First-principles data

Calculations on ordered Cd0.5Zn0.5Te [R3m] with GLLB-SC yield an average electron effective mass of 0.10 m0.
Calculations on LaCoBe2 [R-3m] with r2SCAN+rVV10 yield a ΔEf of 0.02 eV per atom.
When BN (F-43m) is measured, the band gap is 6.0 eV (cubic (zincblende), indirect). Calculations on cubic BN with HSE06+D3 yield a calculated E_gap of 5.83 eV.
Experiment gives unstrained BP (F-43m) a volume of 11.77 Å³/atom (diffraction). Calculations on zinc-blende BP [F-43m] (-0.75% uniaxial deformation along [111]) with r2SCAN yield a cell volume per atom of 11.6 Å³ per atom.
In experiments on Fe1 Ti1 (Pm-3m), the density is 6.5 g/cm³ (298 K, as-cast). Calculations on Fe1 Ti1 [Pm-3m] with r2SCAN yield a crystallographic density Dx of 6.79 g/cm3, an E_compound − E_competing phases of -65 meV atom⁻¹, an atomization energy per atom of 4.90 eV per atom and a total DOS at the Fermi energy of 0.19 per eV per atom.
Calculations on GaP with 20% GaAs, doped with 10^18.95 cm⁻³ Be, grown at 1000 °C with anion share 0.45 with HSE (33% exact exchange) defect energies in mass action (remark: in holes, at the solubility limit) yield a doping limit in cm⁻³ (log10) of 19.57.
Calculations on Na13Ac3C2P2 [P4/mmm] with r2SCAN yield a cell volume per atom of 34.4 Å³ per atom.
In experiments on unstrained Ir1 La1 Si3 (I4mm), the volume is 18.04 Å³/atom (diffraction). Calculations on Ir1 La1 Si3 [I4mm] (under biaxial strain of +1% in the (001) plane) with PET-OMat-S (machine-learned potential) yield a cell volume per atom of 18.5 Å³ per atom.
Calculations on Ac1 Pt2 Si2 [C2/m] with r2SCAN yield a cell volume per atom of 19.3 Å³ per atom.
Calculations on In1 K1 Sn1 [Pnma] with r2SCAN yield a crystallographic density Dx of 4.80 g/cm3, an E_compound − E_competing phases of -42 meV atom⁻¹, an atomization energy per atom of 2.52 eV per atom and a total DOS at the Fermi energy of 0.09 per eV per atom.
Calculations on an ultrathin sheet of S1 Se1 Zr1 with LDA (remark: doubtful) yield an IP of 5.87 eV.
With r2SCAN+rVV10, we obtain for NaNbTe2 [P63/mmc] a calculated Eg (direct) of 0.99 eV.
Calculations on B1 V2 [P-3m1] (fixed CV2 cell) with PBEsol yield an average nearest-neighbor distance ⟨dNN⟩ of 2.062 Å and an average distance from the B site to its 6 nearest neighbors of 2.062 Å.
With PET-OMAD-S (machine-learned potential), we obtain for cubic Ca2Si a Voigt–Reuss–Hill shear modulus of 23.05 GPa, an isotropic Young's modulus in the Voigt–Reuss–Hill (VRH) scheme of 58.42 GPa, an elastic modulus C11 of 82.79 GPa, an elastic modulus C12 of 21.41 GPa, an elastic modulus C44 of 19.01 GPa and a Poisson's ratio (Voigt–Reuss–Hill average) of 0.267.
With r2SCAN, we obtain for Ru2 Ta3 W1 [P4/mmm] a lowest optical-branch frequency at the BZ center (negative for an imaginary mode) of 81.78 cm-1.
In the lab, Pt (Fm-3m) at ambient pressure shows a volume of 15.08 Å³/atom (diffraction). With PBEsol, we obtain for fcc Pt (at a pressure of 3 GPa) a cell volume per atom of 14.9 Å³ per atom.
Calculations on C2 Hf1 Si1 [R3m] (fixed TiSiC2 cell) with GLLB-SC (remark: doubtful) yield a directionally averaged hole effective mass (harmonic mean) of 1.220 m0.
With PBE+D3(BJ), we obtain for a neutral W-on-Mo antisite in WMoS2Te2 [P3m1] (24-atom cell, from the pure elements) a ΔEf of 0.39 eV.
With r2SCAN, we obtain for Ca1 Pb1 Zn1 [P63mc] a cell volume per atom of 24.8 Å³ per atom.
With r2SCAN+D4, we obtain for Br1 Ga1 Te1 [Pnma] a cell volume per atom of 32.3 Å³ per atom.
With HSE06, we obtain for cubic perovskite CsCdF3 [Pm-3m] a calculated E_gap of 5.46 eV.
With PBE, we obtain for Mg3 Nd1 [P63/mmc] a crystallographic density Dx of 3.43 g/cm3, an E_compound − E_competing phases of 21 meV atom⁻¹ and a total DOS at the Fermi energy of 0.92 per eV per atom.
With PBE, we obtain for Ca1 P1 [Fm-3m] a crystallographic density Dx of 2.36 g/cm3, an E_compound − E_competing phases of 421 meV atom⁻¹, an atomization energy per atom of 3.39 eV per atom and a total DOS at the Fermi energy of 1.52 per eV per atom.
Calculations on AgPO3 [P4122] with PBE yield a calculated E_gap of 3.28 eV.